Formula	Space group	Case	Theory	Remark	Result	experimental value
Er$_{2}$Mn$_{3}$Rh$_{4}$B$_{6}$	R-3m	-	r2SCAN meta-GGA	4f moments left out	net spin moment 0.00 μ_B/atom	-
MoCoP$_{2}$(10-12) surface	P6$_{3}$/mmc	ISPIN = 1	r2SCAN meta-GGA	-	work function Φ 4.86 eV	-
Mg$_{4}$PdBi(001) surface	C2/c	film thickness 7.9 Å	TM	-	work function Φ 3.85 eV	-
Sc2NiAg	P4/mmm	-	r2SCAN meta-GGA	-	real part of the dielectric constant at a wavelength of 633 nm 0.63; imaginary part of the dielectric function at 633 nm 8.2	-
Hg$_{2}$CdZnS$_{4}$	I-42m	substitutional lithium impurity at the cadmium site, in the growth regime where the defect forms most readily	r²SCAN with HSE06 band edges	-	energy of formation for net charge +1 with the electron chemical potential at the VBM 0.48 eV; energy of formation for net charge -1 with the electron chemical potential at the VBM 1.01 eV	-
K$_{2}$PdCl$_{4}$(201) [P4/mmm] grown on InP(110) [F-43m]	-	-	r²SCAN+rVV10	-	work of interfacial separation 0.259 J/m^2; minimum interfacial distance 2.69 Å; interface dipole -1.15 eV	-
AgGaO2	Pna21	(010) surface, 10.6 Å film	HSE06 hybrid DFT	-	mean nearest-neighbour distance 1.931 Å; distance between the top and bottom atomic planes of the slab 9.614 Å; separation of the closest pair of atoms 1.751 Å	-
Na2Ag2NpSe4	C2/m	-	r2SCAN meta-GGA	-	ΔE$_{f}$ -1.09 eV per atom	-
CuCr$_{2}$S$_{4}$	I4$_{1}$/amd	under biaxial strain of +2% in the (001) plane	SevenNet-0 (machine-learned potential)	-	average volume per atom 17.4 A^3/atom	unstrained CuCr2S4 (Fd-3m): volume = 16.91 Å³/atom (diffraction)
MgMn$_{6}$SiO$_{12}$	I4$_{1}$/acd	-	r²SCAN+U	-	NN Si–O separation 1.62 Å; NN Mn–O separation 1.86 Å; NN Mg–O separation 2.13 Å	-
K$_{2}$NaAlH$_{6}$	Fm-3m	-	r2SCAN meta-GGA	-	G 25 GPa; elastic modulus 58 GPa	-
Ca2SnMoO6	P21/c	-	r2SCAN meta-GGA	-	effective density of states at the valence band edge at room temperature 4.5e+20 cm^-3; valence-band separation E$_{v1}$ − E$_{v2}$ within the VBM spin channel 0.00 eV; energy separation between the spin-up and spin-down valence-band maxima 2.93 eV	-
Cs$_{2}$KCl$_{3}$	P-3m1	-	r²SCAN + spin-orbit coupling	-	valence-band spin splitting Δ$_{v}$ 0.00 meV; spin-splitting parameter α of the valence band 0.00 eV Å; conduction-electron spin splitting 0.00 meV; SOC-induced spin-splitting parameter α (conduction band) 0.00 eV Å	-
Rb$_{4}$I$_{2}$BrCl	P2/m	-	r²SCAN shifted to the HSE06 gap + spin-orbit coupling	-	refractive index extrapolated to infinite wavelength 1.65; high-frequency dielectric constant 2.72; optical constant n at 589 nm 1.68; optical anisotropy Δn in the long-wavelength limit 0.005; Δn at 589 nm 0.006; Abbe's number 31	-
Ga$_{2}$O(PO$_{4}$)	P-1	-	HSE06 hybrid DFT	-	calculated bandgap 5.21 eV	-
P	R-3m	-	r²SCAN+D3(BJ)	-	average volume per atom 25.5 A^3/atom	P (Cmce): volume = 19.03 Å³/atom (293 K, diffraction)
Sc$_{2}$Ga$_{2}$AlN$_{5}$	C2/m	substitutional sulfur impurity at the nitrogen site (next to 4 Ga and 2 Sc), 1 out of 15	HSE06 hybrid DFT	-	calculated widest DOS gap near the Fermi level E$_{F}$ 2.009 eV; calculated occupied-unoccupied gap 0.000 eV	-
TaCo$_{3}$Ga$_{2}$	P-3m1	-	DFT (PBEsol)	-	volumetric mass density 11.16 g/cm³; energy relative to competing phases 18 meV atom⁻¹; DOS at the Fermi level 0.26 per eV per atom	-
Dy$_{2}$Ru$_{3}$Ge$_{5}$	Ibam	-	r2SCAN meta-GGA	-	small-sphere absorption in water over the 400–700 nm range 10 μm²/μm³; small-sphere absorption in water over the 700–1350 nm range 5.0 μm²/μm³	-
NbVO$_{4}$	C2/m	-	r²SCAN+U, with HSE06's ε∞	-	ε$_{s}$ 16.0	-
Sr$_{6}$SeS$_{5}$	C2/m	T = 300 K	r²SCAN+rVV10	-	upper cut-off frequency enclosing 50% of the integrated spectral thermal conductivity κ(ω) for 100 nm grains 74 cm^-1; upper cut-off frequency enclosing 90% of the integrated spectral thermal conductivity κ(ω) for 100 nm grains 135 cm^-1	-
BaCa$_{2}$(CO$_{3}$)$_{2}$F$_{2}$	Cmcm	fluorine monovacancy	DD-RSH-CAM	further charges may be stable	(+/0) level relative to the valence band maximum 7.40 eV; (+/0) level's depth below the conduction band minimum 2.53 eV; (0/-) level relative to the valence band maximum 8.70 eV; (0/-) level's depth below the conduction band minimum 1.23 eV	-
POFCl$_{2}$	P2$_{1}$/c	at 4 GPa	DD-RSH-CAM	-	calculated smallest direct gap 9.733 eV	-
Ba2GaO3Cl	P4/nmm	-	r2SCAN meta-GGA	-	conduction-band effective mass 0.39 m₀	-
Ba$_{2}$ZnSn$_{7}$	P-4m2	-	r2SCAN meta-GGA	-	density of states at the Fermi level with spin-orbit coupling 0.41 per eV per atom	-
C(0001) [P6$_{3}$/mmc] grown on Fe$_{4}$N(111) [Pm-3m]	-	-	r²SCAN+rVV10	-	work of interfacial separation 1.08 J/m^2; minimum interfacial distance 2.06 Å; contact potential difference (CPD) -0.133 eV	-
Ba$_{3}$SbO	Pm-3m	-	r²SCAN+rVV10	-	5p orbital population per Ba atom (occupied states) 5.9; occupied Ba 5p band center relative to the Fermi level -14.70 eV; 5s orbital population per Sb atom (occupied states) 1.8; occupied Sb 5s band center relative to the Fermi level -9.38 eV; 5p orbital population per Sb atom (occupied states) 4.7; occupied Sb 5p band center relative to the Fermi level -2.66 eV	-
PtGe$_{2}$	Pnnm	-	r2SCAN meta-GGA	-	square root of the a-axis mean-square displacement of Pt at 298 K 0.074 Å; root mean square displacement (RMSD) of Pt along the crystallographic b axis at 298 K 0.069 Å; root mean square atomic displacement (Pt, ∥ c, 298 K) 0.083 Å; square root of the a-axis mean-square displacement of Ge at 298 K 0.077 Å; root mean square displacement (RMSD) of Ge along the crystallographic b axis at 298 K 0.077 Å; root mean square atomic displacement (Ge, ∥ c, 298 K) 0.089 Å	-
GdTaO$_{4}$(001) [P2/c] grown on HfO$_{2}$(010) [Pbca]	-	-	r²SCAN+rVV10	-	work of interfacial separation 2.98 J/m^2; minimum interfacial distance 2.02 Å; interface dipole -0.07 eV	-
SrIr2In2	I4/mmm	-	PBEsol + spin-orbit coupling	-	Tc with μ* = 0.10 0.00 K; Tc with μ* = 0.16 0.00 K	-
TmO(OH)	P2$_{1}$/m	-	r2SCAN meta-GGA	-	hole effective mass along the a axis 0.80 m₀; hole eff. mass (b direction) 1.4 m₀; hole effective mass perpendicular to the ab plane 24 m₀	-
Nb6PtAg	Pm-3	-	r2SCAN meta-GGA	-	principal EFG component V$_{zz}$ at the Nb site 8.25 ×10²¹ V/m²; niobium electric field gradient (EFG) asymmetry parameter 0.45; absolute value of eQV_zz/h at the niobium nucleus 63.8 MHz; highest NQR transition frequency for Nb 10.5 MHz; principal EFG component V$_{zz}$ at the Pt site 0.00 ×10²¹ V/m²; principal EFG component V$_{zz}$ at the Ag site 0.00 ×10²¹ V/m²	-